Calculated properties

## Fe3Pt2Ni (P4/mmm), (110) surface, 5.6 Å film
GGA-PBEsol results
DOS within ~0.2 eV of EF: 1.040 states/eV per atom
spin polarisation near the Fermi level: -53.06 %
maximum site-projected spin moment: 3.216 Bohr magnetons

## HfGeO₄ (I4₁/a, no. 88), interstitial Ge (Geᵢ)
DD-RSH-CAM results
zero-phonon line for hole capture in charge state +1: 4.94 eV
E_rel (h⁺ capture at q = +1): 1.22 eV
PL peak position for radiative hole capture by the +1 charge state: 3.72 eV
free-to-bound emission linewidth at 300 K (hole capture in charge state +1): 0.78 eV

## LiNbO3-type ZnTiO3 (R3c)
GGA-PBEsol results
formation energy from the elements: -2.42 eV per atom
expt.: ZnTiO3 (R-3): formation enthalpy -309.1 kcal/mol (298 K)

## Rb₂NaFeBr₆ (Fm3̄m, no. 225), cell parameters taken from Cs₂NaFeBr₆
GGA-PBEsol results
remark: doubtful
hole effective mass (harmonic mean over directions): 1.363 m₀

## Sc₂RhIrIn₄ (Amm2, no. 38)
r²SCAN results
formation energy from the elements: -0.60 eV per atom

## Mg5Pt4Au (P4/mmm)
r²SCAN results
density of electronic states at εF: 0.22 per eV per atom

## Ba₃Ni₆V₂O₈(AsO₄)₄ (P1, no. 1)
r2SCAN+U results
electron DOS mass mde: 14 m₀
effective density of states in the conduction band at 300 K: 1.3e+21 cm⁻³
E(next same-spin CB) − E(lowest CB): 0.05 eV
energy separation to the opposite-spin conduction band minimum: 0.03 eV
effective mass (holes): 5.4 m₀
hole density-of-states effective mass: 8.7 m₀

## NiCoSe4 (C2/m)
r2SCAN+rVV10 results
bulk modulus K: 63 GPa

## SnSe₃ (P4/nmm, no. 129)
GGA-PBEsol results
remark: doubtful
DOS within ~0.2 eV of EF: 0.371 states/eV per atom

## SrMnB₂O₅ (Pbca, no. 61)
HSE results
maximum absolute site-projected moment within Mn spheres: 4.27 Bohr magnetons

## PdP2 (C2/c)
r²SCAN results
volume: 16.9 A^3/atom

## Li₂AgNpCl₈ (P1̄, no. 2)
r2SCAN+rVV10 results
magnetic moment per atom: 0.17 Bohr magnetons per atom

## SrB₆ (Pm3̄m, no. 221), (111) slab, 3 B termination above Sr
r²SCAN results
surface formation energy: 2.09 J m⁻²

## ZrMnCoSn (F4̄3m, no. 216)
r²SCAN results
computed energy band gap: 0.17 eV

## La₁₁Cr₄ThN₂₀ (Cm, no. 8)
r²SCAN results
formation energy from the elements: -1.42 eV per atom

## MgZn2F6 (P-31m)
HSE06+BSE results
lowest direct exciton binding energy: 1.875 eV
spectral position of the lowest-energy bright exciton: 5.790 eV
refractive index n at 589 nm with electron-hole interaction: 1.501

## Cs₃Au₃As₂ (R3̄m, no. 166)
r2SCAN+rVV10 results
number of electrons in occupied 4p states per As atom: 4.2
centroid of the occupied As 4p PDOS (E_VBM = 0): -1.91 eV

## Hf₅Co₄Ge (P4/mmm, no. 123)
HISS results
DOS within ~0.2 eV of EF: 0.254 states/eV per atom
spin polarisation near the Fermi level: 24.00 %
maximum site-projected spin moment: 1.749 Bohr magnetons

## HfCl4 (P2/c)
r2SCAN+rVV10 results
electric field gradient Vzz at Hf: -9.47 ×10²¹ V/m²
EFG asymmetry parameter η at the Hf site: 0.36
magnitude of CQ(Hf): 771 MHz
highest Hf NQR frequency: 163 MHz

## Cr₂S₃ (P2₁/m, no. 11), calculated at 600 K
r²SCAN results
median heat-carrier MFP: 28 nm
median phonon group velocity (heat-carrying modes): 3.1 km/s
median τ of heat-carrying phonons: 8.2 ps

## YSc₂Al₂N₅ (Cm, no. 8)
PET-OMAD-S+D3(BJ) (machine-learned potential) results
bulk modulus K: 203 GPa

## Sc₄RuPd₂Sn (R3̄m, no. 166)
r²SCAN results
wavelength of the reflectance dip: 390 nm
reflectance at the dip: 34 %

## CuCoO₂ delafossite, calculated at 300 K
r2SCAN+U results
median heat-carrier MFP: 150 nm
median phonon group velocity (heat-carrying modes): 4.2 km/s
median τ of heat-carrying phonons: 30 ps

## BaMgAgAs₂ (I4̄m2, no. 119)
r²SCAN results
bulk modulus K: 50 GPa

## Nb2MnFe3 (P63/mmc)
r²SCAN results
bulk modulus K: 164 GPa

## InAlN (25% In)/GaN interface grown on GaN(0001)
HSE06+SOC results
computed energy gap of In₀.₂₅Al₀.₇₅N: 3.57 eV
computed energy gap of GaN: 3.22 eV

## V8Fe (I4/mmm)
r²SCAN results
wavelength of the reflectance dip: 420 nm
reflectance at the dip: 53 %

## Hf₅NiSb₃ (P6₃/mcm, no. 193)
the Boltzmann equation for a metal (on r2SCAN's electron-phonon coupling, with PBEsol's spin-orbit correction) results
electronic mean free path ℓ at T = 300 K: 4.4 nm
phonon-limited electrical resistivity at 300 K: 49.39 μΩ-cm
ρ(300 K) for 8 nm × 8 nm wire (r2SCAN, SOC-corrected where applicable): 29.0 μΩ-cm
electron Drude lifetime τD at T = 300 K from r2SCAN, with spin–orbit correction if any: 11.1 fs
r2SCAN electrical resistivity anisotropy ratio (max/min, including any SOC correction): 4.90
minimum over directions of the phonon-limited resistivity ρ at 300 K (r2SCAN, with SOC correction if any): 23.19 μΩ-cm

## K2SnSi3O9 (P63/m)
r²SCAN results
volume: 13.7 A^3/atom
expt.: volume 13.75 Å³/atom (diffraction)

## In7GaSn4 (C2/m)
r²SCAN results
400–700 nm absorption cross section per volume of a sphere in water in the small-particle limit: 6.6 μm²/μm³
700–1350 nm absorption cross section per volume of a sphere in water in the small-particle limit: 1.5 μm²/μm³

## NbMo₈ (I4/mmm, no. 139), -1% biaxial strain parallel to (001)
GGA-PBEsol results
computed energy band gap: 0.00 eV

## BaRh₂(P₂O₇)₂ (P1̄, no. 2)
r²SCAN results
E_above_hull: 0.0 meV atom⁻¹
E_coh per atom: 5.33 eV per atom
theoretical density: 4.13 g cm⁻³